Calculated properties

compound & symmetry & system & theory & remark & result & expt. \\
\hline
cubic SrZrO3 & Pm-3m & electrons & r2SCAN + SOC & - & highest power factor normalised by the relaxation time at 300 K with a Seebeck coefficient of magnitude no less than 100 microvolts per K 12 ×10¹⁰ W/(m K² s) & - \\
Pb$_{4}$SnSSe$_{4}$ & R3m & - & PET-MAD-S 1.6 (machine-learned potential) & - & ΔE$_{f}$ -0.6 eV/atom & - \\
Au$_{3}$AgZn$_{4}$ & R-3m & shear strain of +2.25% between the [0001] and [11-20] directions & r2SCAN meta-GGA & - & frequency of the lowest Γ-point optical mode (negative values denote imaginary frequencies) 37.49 1/cm & - \\
La$_{2}$PoI$_{2}$ & P-3m1 & - & vdW-DF3-opt2 & - & ρ$_{calc}$ 6.30 g/cm^3; decomposition energy (negative if stable) 32 meV per atom; D(E$_{F}$) 0.59 per eV per atom & - \\
TiNi$_{3}$Al$_{4}$ & I4/mmm & (100)-oriented surface, slab thickness = 3.9 Å & r2SCAN meta-GGA & - & net magnetic moment μ 0.2 Bohr magnetons per atom & - \\
SrCaPtZn & Amm2 & - & r2SCAN meta-GGA & - & bulk modulus K 43 GPa & - \\
Na$_{10}$Mn$_{2}$O$_{9}$ & P-1 & - & r2SCAN+U & - & μ_0M_s 0.23 T & - \\
NaBiS2 & R3m & R3m order with 55% unlike pairs & mBEEF & doubtful: it includes the strain energy of another functional's geometry & total energy with respect to the R3m configuration with 40% unlike-atom pairs 17.25 meV per atom & - \\
perovskite NaFeF$_{3}$ & - & - & r2SCAN+U & - & mean net atomic charge of Na from Bader analysis 0.91 e; mean net atomic charge of Fe from Bader analysis 1.59 e; mean net atomic charge of F from Bader analysis -0.83 e & - \\
ordered Rb$_{2}$AgSb$_{0.5}$As$_{0.5}$ & Amm2 & - & HSE06 hybrid DFT & - & theoretical energy gap 1.8 eV & - \\
NbRh$_{6}$Ga$_{5}$ & Immm & - & r2SCAN meta-GGA & - & R at λ = 450 nm 51 %; R at λ = 550 nm 53 %; R at λ = 633 nm 50 %; R at λ = 650 nm 50 % & - \\
wurtzite CdS & P63mc & holes & r2SCAN + SOC & - & S (300 K, doping 1e+18 cm⁻³) 583 μV/K; S (300 K, doping 1e+19 cm⁻³) 386 μV/K; S (300 K, doping 1e+20 cm⁻³) 204 μV/K; S (300 K, doping 1e+21 cm⁻³) 69 μV/K & - \\
Ca3N2 & R-3c & C on N's site & HSE06 hybrid DFT & - & triple donor level (+3/+2) above E$_{v}$ 0.68 eV; triple donor level (+3/+2) below E$_{c}$ 1.04 eV; double donor level (+2/+1) above E$_{v}$ 1.13 eV; double donor level (+2/+1) below E$_{c}$ 0.58 eV; donor level (+1/0) above E$_{v}$ 1.45 eV; donor level (+1/0) below E$_{c}$ 0.26 eV & - \\
Cs$_{3}$Sm$_{2}$AcSe$_{6}$ & C2/m & - & r2SCAN+rVV10 shifted to the HSE06 gap & - & long-wavelength index of refraction 2.24; ε$_{∞}$ 5.02; refractive index at 589 nm 2.38; birefringence in the long-wavelength limit 0.077; birefringence (λ = 589 nm) 0.107; Abbe value 11 & - \\
Ni$_{2}$Si$_{0.75}$Fe$_{0.25}$O$_{4}$ & Fd-3m & disordered solid solution & r2SCAN+U & - & average silicon–oxygen nearest-neighbour (NN) separation 1.66 angstrom; average iron–oxygen nearest-neighbour (NN) separation 1.90 angstrom & - \\
InSe & - & 2D slab, uniaxial strain ε$_{xx}$ = -0.8%, x ∥ shortest lattice vector & vdW-DF-C09 & - & ionisation energy 5.9 eV & - \\
CaTi$_{4}$S$_{8}$ & C2/m & - & r2SCAN meta-GGA & - & electric field gradient V$_{zz}$ at Ca -2.86 ×10²¹ V/m²; electric field gradient asymmetry η at the calcium nucleus 0.13; unsigned quadrupole coupling constant (QCC) of Ca 2.82 MHz; highest NQR transition frequency for Ca 0.603 MHz & - \\
Ag2CdGeTe2Se2 & C2 & +1.5% biaxial strain in the (100) plane & r2SCAN meta-GGA & - & average volume per atom 29 Å^3/atom & - \\
BaCaMgP$_{2}$ & Cmc2$_{1}$ & conduction-band electrons & HSE06 + SOC & - & S (300 K, doping 1e+18 cm⁻³) -396 μV/K; S (300 K, doping 1e+19 cm⁻³) -206 μV/K; S (300 K, doping 1e+20 cm⁻³) -66 μV/K; S (300 K, doping 1e+21 cm⁻³) -30 μV/K & - \\
SiP$_{2}$O$_{7}$ & P2$_{1}$/c & calculated at 300 K & r2SCAN meta-GGA & - & cubic force at classical thermal amplitudes (% of harmonic) 11; percentage contribution of four-phonon processes to the scattering of heat-carrying phonons 4; coherence contribution to lattice thermal conductivity in percent 2 & - \\
LiHoP$_{4}$O$_{12}$ & C2/c & - & r2SCAN meta-GGA & - & wavenumber of the most intense infrared band 1037 1/cm; band strength A of the most intense IR absorption 2845 km/mol; total intensity of the IR-active modes 13270 km/mol; ω$_{LO}$,max 1339 1/cm & - \\
BaLuCuSe$_{2}$S & Cmcm & - & r2SCAN meta-GGA & - & electric field gradient V$_{zz}$ at Se 7.38 ×10²¹ V/m²; electric field gradient asymmetry η at the selenium nucleus 0.04; electric field gradient V$_{zz}$ at S 4.19 ×10²¹ V/m²; electric field gradient asymmetry η at the sulfur nucleus 0.53; unsigned quadrupole coupling constant (QCC) of S 7.04 MHz; highest NQR transition frequency for S 3.68 MHz & - \\
Sr2Zn2Sb2O & P63/mmc & - & r2SCAN meta-GGA & - & rms vibrational amplitude of strontium along a single axis at T = 298 K 0.106 angstrom; rms vibrational amplitude of zinc along a single axis at T = 298 K 0.102 angstrom; rms vibrational amplitude of antimony along a single axis at T = 298 K 0.094 angstrom; rms vibrational amplitude of oxygen along a single axis at T = 298 K 0.106 angstrom & - \\
PrAlGe & I41md & - & r2SCAN meta-GGA & - & rigidity modulus 57.4 GPa; Young's modulus E 139 GPa; negative ratio of transverse to axial strain 0.21; ρ$_{calc}$ 5.87 g/cm^3; B 79.9 GPa; universal anisotropy index (5G_V/G$_{R}$ + K$_{V}$/K$_{R}$ − 6) 0.21 & bulk modulus = 81.4 GPa (synchrotron powder XRD in a diamond anvil cell) \\
Sc$_{4}$GaC$_{2}$Bi & P-6m2 & - & r2SCAN meta-GGA & - & single-crystal elastic constant C11 196 GPa; single-crystal elastic constant C12 67.4 GPa; single-crystal elastic constant C13 40.6 GPa; single-crystal elastic constant C33 185 GPa; single-crystal elastic constant C44 51.6 GPa & - \\
NaCl-type SrO & - & - & r2SCAN meta-GGA & - & rate of change of the band gap with pressure -3.8 meV/GPa; theoretical band gap volume deformation potential 0.36 eV; theoretical derivative of the smallest direct gap with respect to ln V 1.07 eV; B 93.7 GPa & bulk modulus = 91.2 GPa (adiabatic) \\
Sr$_{3}$Pd$_{4}$Zn$_{4}$ & Immm & - & r2SCAN meta-GGA & - & ε$_{2}$ at 3 eV excluding the intraband (Drude) term 7.1; ε$_{2}$ at 5 eV excluding the intraband (Drude) term 2.8 & - \\
Cs$_{2}$ReBr$_{4}$Cl$_{2}$ & C2/m & - & r2SCAN+rVV10 & - & closest Re–Cl contact distance 2.37 angstrom; closest Re–Br contact distance 2.52 angstrom; closest Cs–Br contact distance 3.65 angstrom & - \\
zincblende AlSb & - & temperature: 300 & HSE06 hybrid DFT & - & HSE06 κ$_{ph}$(300 K) along the crystallographic c axis from the Peierls–Boltzmann equation 60.69 W/(m K) & thermal conductivity = 60 W/(m K) (298 K, undoped) \\
Mn2AuSe4 & C2/m & - & r2SCAN + SOC & - & orbital moment μ$_{L}$ of Au for b-axis magnetisation 0.024 μ_B & - \\
K4SiGeSb4 & I222 & - & SevenNet-0 (machine-learned potential) & - & frequency of the lowest Γ-point optical mode (negative values denote imaginary frequencies) 37.80 1/cm & - \\
InGaZnO$_{4}$ & P2/m & N$_{\mathrm{O}}$-V$_{\mathrm{In}}$ complex, ordered alloy & r2SCAN meta-GGA & N_O–v_In(+4) may not be converged & metastable transition level (+4/+3) above E$_{v}$ 0.28 eV & - \\